Calculated properties

Experiment gives NaBr (Fm-3m) a surface electron affinity of 0.4 eV (experimental parameter quoted from the review by Poole et al.).
Q: What does r²SCAN+rVV10 give for a rocksalt NaBr(210) slab (outermost layer half a layer of NaBr, subsurface NaBr, from the bulk band edges)?
A: The surface electron affinity is 1.6 eV.

Q: What does vdW-DF-C09 give for the (11-20) surface of MgLa2HfO6 [R-3] (5.7 Å film)?
A: The surface electron affinity is 1.6 eV.

Q: What does hybrid DFT (HSE06) give for the (10-11) surface of Ba2LaFe3O9 [P-3m1] (ending in half a plane of FeO2 over LaO, FeO2 and BaO, from the bulk band edges)?
A: The surface electron affinity is 4.1 eV.

Q: What does DFT-PBEsol give for the (11-20) surface plane of sodium silver cadmium selenide (NaAgCdSe2) [P3m1] (4.3 Å thin film)?
A: The surface electron affinity is 2.8 eV.

Q: What does DFT (LDA) give for a 2D slab of MoSeTe [Pnnm] (2L)?
A: The surface electron affinity is 4.1 eV.

Q: What does hybrid DFT (HSE06) give for the (100) surface plane of sodium palladium fluoride (Na2PdF4) [P2_1/c] (outermost layer Na, subsurface 2 F, from the bulk band edges)?
A: The surface electron affinity is 2.4 eV.

Q: What does hybrid DFT (HSE06) give for a Rb2C2O4(111) slab [Pbam] (outermost layer O, subsurface Rb, from the bulk band edges)?
A: The surface electron affinity is 1.4 eV.

Task: estimate the hybrid DFT (HSE06) result for the (001) surface of MgHg4S5 [I-4m2] (ending in half a plane of Hg over S and Mg, from the bulk band edges).
Answer: surface electron affinity 5.1 eV